Computed values

## Heusler Co2TiSn (Fm-3m)
r²SCAN results
largest site-resolved magnetic moment: 1.25 Bohr magnetons
saturation magnetisation μ_0M_s: 0.42 T
spin polarization ratio at the Fermi energy (absolute value): 100 %
energetic preference for ferromagnetism over the lowest-lying alternative ordering: 122 meV per magnetic atom
expt.: ordered moment 1.03 μB (for Co, Moment per Co), saturation moment per atom 0.4925 μB (L2_1 Heusler, 5 K, SQUID magnetometry)

## Ga₈SbAs₇ (F4̄3m, No. 216), substitutional O on the Sb site
HSE results
remark: further charges may be stable
(+/-) CTL above the VBM: 0.76 eV
(+/-) CTL below the CBM: 0.16 eV

## Pb₃SI₃Br (P2₁/m, No. 11), (001) facet, terminated by I over Pb, from the bulk band edges
r2SCAN+rVV10 results
E_vac − E_CBM: 3.6 eV

## C6H5ClN2O (P21/c)
r2SCAN+rVV10 results
EFG V_zz (O): -14.1 ×10²¹ V/m²
EFG asymmetry parameter η at the O site: 0.39
magnitude of e²qQ/h at the O site: 8.71 MHz
maximum oxygen nuclear quadrupole resonance (NQR) frequency: 2.54 MHz
EFG V_zz (Cl): 35.0 ×10²¹ V/m²
EFG asymmetry parameter η at the Cl site: 0.16

## Zr₂VPd₄As₄ (Pm, No. 6)
r²SCAN results
maximum spin moment within an atomic sphere: 1.75 Bohr magnetons

## PtGeSe (Pca2₁, No. 29), (010) facet, terminated by Se over Pt, from the bulk band edges
HSE results
E_vac − E_CBM: 5.0 eV

## C₈H₈F₆N₂O₄S₂ (Cc, No. 9)
r2SCAN+rVV10 results
E_f: -0.7 eV/atom

## Ti₂WSn (P4/mmm, No. 123)
r²SCAN results
optical reflectivity R at 450 nm: 53 %
optical reflectivity R at 550 nm: 54 %
optical reflectivity R at 633 nm: 57 %
optical reflectivity R at 650 nm: 57 %

## LaNi₅In (P6₃/mmc, No. 194)
r²SCAN results
E_f: -0.3 eV/atom

## Zr₅GaSb₃ (P6₃/mcm, No. 193)
r²SCAN results
per-atom electron population of the occupied Sb(5s) states: 1.5
centre of gravity of the occupied Sb 5s states with respect to the Fermi energy: -10.46 eV
per-atom electron population of the occupied Sb(5p) states: 3.5
centre of gravity of the occupied Sb 5p states with respect to the Fermi energy: -3.88 eV

## Nb₃As (P4₂/n, No. 86), (100) facet, terminated by Nb over As
r²SCAN results
vacuum work function: 3.8 eV

## Al₂TeS₄ (I4/m, No. 87)
r²SCAN results
E_f: -0.9 eV/atom

## FeTc₂F₈ (P1̄, No. 2)
r2SCAN+U results
electron effective mass for density of states calculations: 32 m₀
N_c at 300 K: 4.4e+21 per cm³
energy distance to the next-lowest conduction band with the same spin orientation: 0.00 eV
m_dh*: 30 m₀
effective density of states for holes at T = 300 K: 4.2e+21 per cm³
splitting between the top valence band and the next same-spin band: 0.85 eV

## CsLiHgTe2 (I-4m2), N on Te's site, in the growth that favours it most
r2SCAN+rVV10 with HSE06 band edges results
formation energy at the VBM for charge state +1: 4.32 eV
formation energy at the VBM for charge state 0: 4.12 eV
formation energy at the VBM for charge state -1: 5.08 eV

## ScFeCo₂ (R3̄m, No. 166), (112̄0) facet
r²SCAN results
surface energy per unit area: 2.3 J/m^2

## CaIn2SnTe4 (P2/m)
r2SCAN+rVV10 results
bulk modulus B_0: 45 GPa

## InGa₂P₂Sb (Cm, No. 8)
HSE results
calculated VBM–CBM gap: 0.7 eV

## Fe₅Ga₃ (Cmmm, No. 65), substitutional Ru on the Fe site (site 1 of 3), 20% Ru-doped
HSE results
DOS near E_F (about ±0.4 eV): 0.297 states/eV per atom
spin polarization P close to the Fermi level: -6.87 %
total magnetization of the cell: 12.65 Bohr magnetons
largest atomic spin magnetic moment: 3.182 Bohr magnetons

## CsRb₂GaAs₂ (Ibam, No. 72)
r2SCAN+rVV10 results
EFG V_zz (As): -15.8 ×10²¹ V/m²
EFG asymmetry parameter η at the As site: 0.42
magnitude of e²qQ/h at the As site: 119 MHz
maximum arsenic nuclear quadrupole resonance (NQR) frequency: 61.1 MHz

## SrLaAuGe (F4̄3m, No. 216)
r²SCAN results
calculated band gap with SOC: 0.00 eV

## C₂₄H₂₈Ni₂ (P1̄, No. 2)
r2SCAN+rVV10 results
energy above the hull (EAH): 170 meV per atom
cohesive energy per atom: 4.82 eV/atom
mass per unit volume: 1.56 g/cm3

## Ta2WAl (P4/mmm), neutral Ta-on-W antisite, 32-atom cell, from the pure elements
GGA-PBEsol results
formation enthalpy: 0.0 eV

## Ag₃CuTeS (P2₁, No. 4)
HSE06+D3 results
calculated VBM–CBM gap: 0.9 eV

## CoFeSbO₆ (P3̄1c, No. 163)
r2SCAN+U results
energy above the hull (EAH): 117 meV per atom
mass per unit volume: 5.99 g/cm3
formation energy with SOC: -1.347 eV/atom

## α-aluminum oxide, complex of substitutional Y on the Al site and substitutional Cl on the O site
HSE results
remark: the host may rearrange around Cl_O–Y_Al(-1); shallow levels aren't counted
lower limit of the stable charge-state range: -1 e

## Mn₃Co₄Ga (I4/mmm, No. 139), (112) facet
r²SCAN results
vacuum work function: 4.1 eV

## BaCu₄Se₃ (Cmcm, No. 63), substitutional As on the Se site (6-fold site), 1 out of 12
GGA-PBEsol results
DOS near E_F (about ±0.4 eV): 0.258 states/eV per atom

## SrY₂Al₉ (R3̄m, No. 166)
WC results
DOS near E_F (about ±0.4 eV): 0.466 states/eV per atom

## Ca₂CuTeO₆ (P2₁/c, No. 14)
r2SCAN+U results
calculated minimum direct band gap: 1.72 eV
calculated band gap with SOC: 1.69 eV

## Sc2MnPdC (P4/mmm)
r²SCAN results
EFG V_zz (Sc): -9.35 ×10²¹ V/m²
EFG asymmetry parameter η at the Sc site: 0.24
magnitude of e²qQ/h at the Sc site: 49.8 MHz
maximum scandium nuclear quadrupole resonance (NQR) frequency: 10.6 MHz
EFG V_zz (Mn): -16.8 ×10²¹ V/m²
EFG asymmetry parameter η at the Mn site: 0.03

## Sc₂NbRu₃ (Cmmm, No. 65), 99Ru Mössbauer spectrum
r²SCAN results
mean IS (vs. metallic Ru): -0.06 mm/s

## 1T-tantalum diselenide, -1.6% axial strain in the [112̄0] direction
r2SCAN+D3(BJ) results
remark: without LO-TO splitting
highest-frequency Γ mode without LO–TO splitting: 272 cm-1